First-principles data

Crystal & Space group & Method & Result & experimental value \\
\hline
Sr3PtZn3 & C2/m & r²SCAN & E$_{hull}$ 21 meV atom⁻¹; E$_{coh}$ 2.66 eV/atom; total DOS at the Fermi energy 0.62 per eV per atom; unrenormalized Sommerfeld coefficient γ$_{0}$ 10.15 mJ/(mol K²); D$_{calc}$ 5.69 g/cm³; SOC-corrected formation energy -0.437 eV/atom & - \\
Se4 Sr1 Zr2 & Cmcm, No. 63 & r2SCAN+rVV10 & E$_{hull}$ 80 meV atom⁻¹; E$_{coh}$ 5.28 eV/atom; total DOS at the Fermi energy 0.36 per eV per atom; unrenormalized Sommerfeld coefficient γ$_{0}$ 5.95 mJ/(mol K²); D$_{calc}$ 5.68 g/cm³ & - \\
ordered CoAs$_{0.25}$P$_{0.75}$ & Pm, No. 6 & r²SCAN & E$_{hull}$ 43 meV atom⁻¹; E$_{coh}$ 4.40 eV/atom; total DOS at the Fermi energy 0.30 per eV per atom; unrenormalized Sommerfeld coefficient γ$_{0}$ 1.44 mJ/(mol K²); D$_{calc}$ 7.10 g/cm³ & - \\
Cr1 Na2 Te6 Ti2 & P$\bar{1}$, No. 2 & r2SCAN+rVV10 & E$_{hull}$ 22 meV atom⁻¹; E$_{coh}$ 3.64 eV/atom; total DOS at the Fermi energy 0.05 per eV per atom; unrenormalized Sommerfeld coefficient γ$_{0}$ 1.3 mJ/(mol K²); D$_{calc}$ 5.21 g/cm³; SOC-corrected formation energy -0.829 eV/atom & - \\
Al2 Ga1 Zr2 & Fdd2, No. 43 & r²SCAN & E$_{hull}$ 46 meV atom⁻¹; E$_{coh}$ 4.89 eV/atom; total DOS at the Fermi energy 0.43 per eV per atom; unrenormalized Sommerfeld coefficient γ$_{0}$ 5.00 mJ/(mol K²); D$_{calc}$ 5.53 g/cm³ & - \\
Ga1 Nb1 Si1 & Cmcm, No. 63 & r²SCAN & E$_{hull}$ 0.0 meV atom⁻¹; E$_{coh}$ 5.13 eV/atom; total DOS at the Fermi energy 0.22 per eV per atom; unrenormalized Sommerfeld coefficient γ$_{0}$ 1.53 mJ/(mol K²); D$_{calc}$ 6.85 g/cm³ & - \\
Ag3 Y4 Zn1 & Pmm2, No. 25 & r²SCAN & E$_{hull}$ 41 meV atom⁻¹; E$_{coh}$ 3.62 eV/atom; total DOS at the Fermi energy 0.91 per eV per atom; unrenormalized Sommerfeld coefficient γ$_{0}$ 17.12 mJ/(mol K²); D$_{calc}$ 6.34 g/cm³ & - \\
Al4 Ca1 W2 & I4/mmm, No. 139 & r²SCAN & E$_{hull}$ 46 meV atom⁻¹; E$_{coh}$ 4.82 eV/atom; total DOS at the Fermi energy 0.51 per eV per atom; unrenormalized Sommerfeld coefficient γ$_{0}$ 8.33 mJ/(mol K²); D$_{calc}$ 7.08 g/cm³; SOC-corrected formation energy -0.186 eV/atom & - \\
Ir1 N2 Rh1 Sr2 & Pmmm, No. 47 & r²SCAN & E$_{hull}$ 0.0 meV atom⁻¹; E$_{coh}$ 4.98 eV/atom; total DOS at the Fermi energy 0.31 per eV per atom; unrenormalized Sommerfeld coefficient γ$_{0}$ 4.38 mJ/(mol K²); D$_{calc}$ 7.45 g/cm³; SOC-corrected formation energy -0.686 eV/atom & - \\
Gd1 Hg1 & Pm$\bar{3}$m, No. 221 & r²SCAN & E$_{hull}$ 0.0 meV atom⁻¹; E$_{coh}$ 2.79 eV/atom; total DOS at the Fermi energy 0.66 per eV per atom; unrenormalized Sommerfeld coefficient γ$_{0}$ 3.14 mJ/(mol K²); D$_{calc}$ 11.45 g/cm³; SOC-corrected formation energy -0.609 eV/atom & - \\
CeMg3 & Fm-3m & r²SCAN & E$_{hull}$ 0.0 meV atom⁻¹; E$_{coh}$ 2.37 eV/atom; total DOS at the Fermi energy 0.57 per eV per atom; unrenormalized Sommerfeld coefficient γ$_{0}$ 5.32 mJ/(mol K²); D$_{calc}$ 3.45 g/cm³ & Sommerfeld coefficient 370 mJ/(mol K²) (in the antiferromagnetic state, at a low temperature, from the heat capacity, on a single crystal) \\
YCrOTe2 & C2/m & r²SCAN & E$_{hull}$ 118 meV atom⁻¹; E$_{coh}$ 4.74 eV/atom; total DOS at the Fermi energy 0.23 per eV per atom; unrenormalized Sommerfeld coefficient γ$_{0}$ 2.70 mJ/(mol K²); D$_{calc}$ 6.33 g/cm³; SOC-corrected formation energy -1.735 eV/atom & - \\
Al1 Mn1 Ni1 Ru1 & F$\bar{4}$3m, No. 216 & r²SCAN & E$_{hull}$ 41 meV atom⁻¹; E$_{coh}$ 4.93 eV/atom; total DOS at the Fermi energy 0.25 per eV per atom; unrenormalized Sommerfeld coefficient γ$_{0}$ 2.36 mJ/(mol K²); D$_{calc}$ 7.91 g/cm³ & - \\
Al3 Ir2 La1 & P6/mmm, No. 191 & r²SCAN & E$_{hull}$ 113 meV atom⁻¹; E$_{coh}$ 5.65 eV/atom; total DOS at the Fermi energy 0.40 per eV per atom; unrenormalized Sommerfeld coefficient γ$_{0}$ 5.58 mJ/(mol K²); D$_{calc}$ 9.25 g/cm³; SOC-corrected formation energy -0.819 eV/atom & - \\
Au8 Bi3 Sr1 & R3m, No. 160 & r²SCAN & E$_{hull}$ 37 meV atom⁻¹; E$_{coh}$ 3.21 eV/atom; total DOS at the Fermi energy 0.26 per eV per atom; unrenormalized Sommerfeld coefficient γ$_{0}$ 7.4 mJ/(mol K²); D$_{calc}$ 14.45 g/cm³; SOC-corrected formation energy -0.190 eV/atom & - \\
Ag2 As1 Mg1 Se4 & I$\bar{4}$, No. 82 & r2SCAN+rVV10 & E$_{hull}$ 130 meV atom⁻¹; E$_{coh}$ 3.09 eV/atom; total DOS at the Fermi energy 0.55 per eV per atom; unrenormalized Sommerfeld coefficient γ$_{0}$ 10.32 mJ/(mol K²); D$_{calc}$ 5.00 g/cm³ & - \\
Cu1 Nb1 Pt6 & P4/mmm, No. 123 & r²SCAN & E$_{hull}$ 0.0 meV atom⁻¹; E$_{coh}$ 6.03 eV/atom; total DOS at the Fermi energy 0.81 per eV per atom; unrenormalized Sommerfeld coefficient γ$_{0}$ 15.36 mJ/(mol K²); D$_{calc}$ 18.33 g/cm³; SOC-corrected formation energy -0.457 eV/atom & - \\
B1 Te1 Ti3 & P2$_{1}$/m, No. 11 & r²SCAN & E$_{hull}$ 87 meV atom⁻¹; E$_{coh}$ 5.13 eV/atom; total DOS at the Fermi energy 0.65 per eV per atom; unrenormalized Sommerfeld coefficient γ$_{0}$ 7.65 mJ/(mol K²); D$_{calc}$ 6.11 g/cm³; SOC-corrected formation energy -0.620 eV/atom & - \\
Ir1 Mg1 Ni1 Zr1 & F$\bar{4}$3m, No. 216 & r²SCAN & E$_{hull}$ 26 meV atom⁻¹; E$_{coh}$ 5.38 eV/atom; total DOS at the Fermi energy 0.59 per eV per atom; unrenormalized Sommerfeld coefficient γ$_{0}$ 5.56 mJ/(mol K²); D$_{calc}$ 9.65 g/cm³; SOC-corrected formation energy -0.575 eV/atom & - \\
Pt6 Sc1 U1 & P4/mmm, No. 123 & r²SCAN & E$_{hull}$ 0.0 meV atom⁻¹; E$_{coh}$ 6.45 eV/atom; total DOS at the Fermi energy 0.43 per eV per atom; unrenormalized Sommerfeld coefficient γ$_{0}$ 8.00 mJ/(mol K²); D$_{calc}$ 17.97 g/cm³; SOC-corrected formation energy -0.985 eV/atom & - \\
Al4 Nb3 Ti1 & Pmn2$_{1}$, No. 31 & r²SCAN & E$_{hull}$ 102 meV atom⁻¹; E$_{coh}$ 5.11 eV/atom; total DOS at the Fermi energy 0.62 per eV per atom; unrenormalized Sommerfeld coefficient γ$_{0}$ 11.60 mJ/(mol K²); D$_{calc}$ 5.44 g/cm³ & - \\
Co17 Hf2 & R$\bar{3}$m, No. 166 & r²SCAN & E$_{hull}$ 39 meV atom⁻¹; E$_{coh}$ 4.97 eV/atom; total DOS at the Fermi energy 0.70 per eV per atom; unrenormalized Sommerfeld coefficient γ$_{0}$ 31.3 mJ/(mol K²); D$_{calc}$ 9.94 g/cm³; SOC-corrected formation energy -0.068 eV/atom & - \\
Er5Ni3Al3Ge4 & Pmmn & r²SCAN & E$_{hull}$ 10 meV atom⁻¹; total DOS at the Fermi energy 0.21 per eV per atom; unrenormalized Sommerfeld coefficient γ$_{0}$ 7.2 mJ/(mol K²); D$_{calc}$ 8.53 g/cm³ & - \\
Bi2 In1 & P2$_{1}$/m, No. 11 & r2SCAN+rVV10 & E$_{hull}$ 61 meV atom⁻¹; E$_{coh}$ 2.55 eV/atom; total DOS at the Fermi energy 0.33 per eV per atom; unrenormalized Sommerfeld coefficient γ$_{0}$ 2.31 mJ/(mol K²); D$_{calc}$ 9.26 g/cm³; SOC-corrected formation energy 0.036 eV/atom & - \\
ordered Sr$_{0.5}$Ca$_{0.5}$Ag$_{2}$ & Imm2, No. 44 & r²SCAN & E$_{hull}$ 7 meV atom⁻¹; E$_{coh}$ 2.84 eV/atom; total DOS at the Fermi energy 0.36 per eV per atom; unrenormalized Sommerfeld coefficient γ$_{0}$ 2.55 mJ/(mol K²); D$_{calc}$ 6.37 g/cm³ & - \\
Ag1 Al2 Mg1 Sr1 & Imm2, No. 44 & r²SCAN & E$_{hull}$ 22 meV atom⁻¹; E$_{coh}$ 2.96 eV/atom; total DOS at the Fermi energy 0.45 per eV per atom; unrenormalized Sommerfeld coefficient γ$_{0}$ 5.25 mJ/(mol K²); D$_{calc}$ 3.89 g/cm³ & - \\
Sr2ScP2 & Ibam & r2SCAN+rVV10 & E$_{hull}$ 93 meV atom⁻¹; E$_{coh}$ 4.29 eV/atom; total DOS at the Fermi energy 0.29 per eV per atom; unrenormalized Sommerfeld coefficient γ$_{0}$ 3.45 mJ/(mol K²); D$_{calc}$ 3.44 g/cm³ & - \\
In12 La3 Mg1 & P4/mmm, No. 123 & r²SCAN & E$_{hull}$ 14 meV atom⁻¹; E$_{coh}$ 3.10 eV/atom; total DOS at the Fermi energy 0.43 per eV per atom; unrenormalized Sommerfeld coefficient γ$_{0}$ 16.3 mJ/(mol K²); D$_{calc}$ 7.15 g/cm³ & - \\
Ga1 Ge6 La2 & C2/m, No. 12 & r²SCAN & E$_{hull}$ 32 meV atom⁻¹; E$_{coh}$ 4.28 eV/atom; total DOS at the Fermi energy 0.27 per eV per atom; unrenormalized Sommerfeld coefficient γ$_{0}$ 5.76 mJ/(mol K²); D$_{calc}$ 6.52 g/cm³ & - \\
Pd1 Rh1 Sr2 Zn1 & Imm2, No. 44 & r²SCAN & E$_{hull}$ 0.0 meV atom⁻¹; E$_{coh}$ 3.43 eV/atom; total DOS at the Fermi energy 0.35 per eV per atom; unrenormalized Sommerfeld coefficient γ$_{0}$ 4.15 mJ/(mol K²); D$_{calc}$ 6.44 g/cm³ & - \\
Zr4IrPd & Cmmm & r²SCAN & E$_{hull}$ 31 meV atom⁻¹; E$_{coh}$ 6.26 eV/atom; total DOS at the Fermi energy 0.59 per eV per atom; unrenormalized Sommerfeld coefficient γ$_{0}$ 8.28 mJ/(mol K²); D$_{calc}$ 9.36 g/cm³; SOC-corrected formation energy -0.592 eV/atom & - \\
Ni5 Sb1 Zn2 & I4/mmm, No. 139 & r²SCAN & E$_{hull}$ 27 meV atom⁻¹; E$_{coh}$ 3.76 eV/atom; total DOS at the Fermi energy 0.52 per eV per atom; unrenormalized Sommerfeld coefficient γ$_{0}$ 9.84 mJ/(mol K²); D$_{calc}$ 9.38 g/cm³; SOC-corrected formation energy -0.162 eV/atom & - \\